{"compound": "rutile iridium oxide", "expt.": "volume 10.68 Å³/atom (diffraction), density 11.72 g/cm³ (tetragonal)", "method": "r2SCAN", "zero-point volume expansion [% of volume]": 0.61, "equilibrium volume at 300 K [Å3/atom]": 10.69, "density at 300 K [g/cm3]": 11.61, "static bulk modulus B0 [GPa]": 291, "K(T = 0 K) [GPa]": 284, "K(T = 300 K) [GPa]": 282}
{"compound": "titanium aluminum carbide 312 MAX phase", "expt.": "density 4.2 g/cm³ (312 MAX phase), bulk modulus 165 GPa (295 K)", "method": "r2SCAN", "zero-point volume expansion [% of volume]": 0.65, "equilibrium volume at 300 K [Å3/atom]": 12.79, "density at 300 K [g/cm3]": 4.21, "static bulk modulus B0 [GPa]": 167, "K(T = 0 K) [GPa]": 163, "K(T = 300 K) [GPa]": 161}